First-principles data

Compound & Symmetry & Case & Theory & Remark & Result & measured \\
\hline
rubidium hafnium sulfide (Rb4HfS4) & I-42m & - & r2SCAN+rVV10 & - & D_calc 2.81 g/cm^3; cohesion energy 3.95 eV atom⁻¹ & - \\
lithium barium oxide (Li2BaO2) & P-3m1 & - & DFT-r2SCAN & - & D_calc 4.41 g/cm^3; cohesion energy 4.34 eV atom⁻¹ & - \\
calcium subnitride & R-3m & - & DFT-r2SCAN & - & E_f -0.90 eV atom⁻¹ & - \\
cubic perovskite potassium magnesium hydride & - & - & SCAN & - & lowest ω_opt(Γ) (< 0 if imaginary) 184.0 1/cm & - \\
Mn3SnB & Pm-3m & - & DFT-r2SCAN & - & largest site-resolved magnetic moment 3.22 μB; saturation magnetic polarisation Js 1.65 T; magnitude of the spin polarization at the Fermi level 24 %; ferromagnetic stabilization energy relative to the lowest competing magnetic order 71 meV per magnetic atom & - \\
HOSc & R-3m & - & DFT-r2SCAN & - & D_calc 3.40 g/cm^3 & - \\
potassium bismuth disulfide & R-3m & - & DFT-r2SCAN & - & cell volume per atom 27.3 Å^3/atom & volume 27.18 Å³/atom (293 K, diffraction) \\
Ti-Mo-Cu compound TiMoCu2 & P-6m2 & - & DFT-PBE & - & E_f 0.22 eV atom⁻¹ & - \\
ClO2 & P-1 & - & DFT-HSE06 & - & calculated Eg 0.84 eV & - \\
Ni2Ga3 & P-3m1 & +2% biaxial strain in the (0001) plane, other dimensions held & DFT-PBEsol & - & phonon resistivity ρph perpendicular to c at T = 300 K 7.684 μΩ·cm; c-axis resistivity due to electron-phonon scattering at 300 K 11.30 μΩ·cm; dimensionless electron–phonon coupling λel-ph 0.198; electron mean free path at 300 K 16.68 nm & - \\
Ba-Lu-Ir compound BaLu3Ir4 & P4/mmm & - & DFT-r2SCAN & - & D_calc 14.76 g/cm^3; cohesion energy 6.13 eV atom⁻¹; density of states at the Fermi energy 0.299 per eV per atom & - \\
BF7RbSb & R3 & - & DFT-r2SCAN & - & D_calc 3.44 g/cm^3; signed distance to the hull of all other phases (positive above) 60 meV/atom; cohesion energy 4.45 eV atom⁻¹ & - \\
BFeO4Pb & Pnma & - & r2SCAN+U & - & cell volume per atom 12.7 Å^3/atom & volume 12.43 Å³/atom (diffraction) \\
ZnTe & F-43m & +1% uniaxial strain along [111] & DFT-PBE & - & calculated direct gap Eg,dir 1.282 eV & unstrained ZnTe (F-43m): band gap 2.26 eV \\
Sc-In-Ga compound Sc2InGa & Fm-3m & - & DFT-r2SCAN & - & D_calc 5.54 g/cm^3; signed distance to the hull of all other phases (positive above) 86 meV/atom; cohesion energy 3.86 eV atom⁻¹; density of states at the Fermi energy 0.49 per eV per atom & - \\
Br2InRbS & Cmce & - & r2SCAN+rVV10 & - & shear modulus of elasticity 6.6 GPa; Young's modulus of elasticity 17.5 GPa & - \\
strontium zinc chloride (SrZnCl4) & I41/a & - & DFT-r2SCAN & - & shear modulus of elasticity 15 GPa; Young's modulus of elasticity 40 GPa & - \\
O4Sr3 & C2/m & - & DFT-r2SCAN & - & electronic contribution to the dielectric constant from r2SCAN 3.41 & - \\
B-doped diamond (C) grown at 1300 °C with a dopant concentration of 10^19 cm⁻³ & - & - & VASP (PBEsol) & an upper limit & log10 of the number of compensating elementary charges per cm³ 12 & - \\
zinc-blende InP & F-43m & +1% biaxial strain in the (110) plane & DFT-PBEsol & - & isotropic shear modulus μ (Hill approximation) 31.92 GPa; VRH Young's modulus 81.84 GPa; ΔE vs. the undeformed cell 2.026 meV/atom; mean in-plane stress (negative in compression) 1.268 GPa; Voigt-Reuss-Hill Poisson ratio ν_VRH 0.282 & unstrained InP (F-43m): shear modulus 34 GPa, Poisson's ratio 0.36; unstrained InP (zincblende, F-43m): Young's modulus 93.8 GPa (isotropic polycrystal average) \\
fluorite-type strontium difluoride & - & -0.75% biaxial strain in the (110) plane & DFT-PBEsol & - & me* 0.51 m0 & - \\
zirconium vanadium nitride (Zr2V4N3) & P-421m & - & DFT-PBE & - & E_f -1.09 eV atom⁻¹ & - \\
ZrTiN & Pmn21 & - & DFT-r2SCAN & - & bulk modulus K 194 GPa & - \\
beryllium indium fluoride (BeIn2F4) & Pnma & - & DFT-r2SCAN & - & D_calc 4.21 g/cm^3; cohesion energy 4.28 eV atom⁻¹ & - \\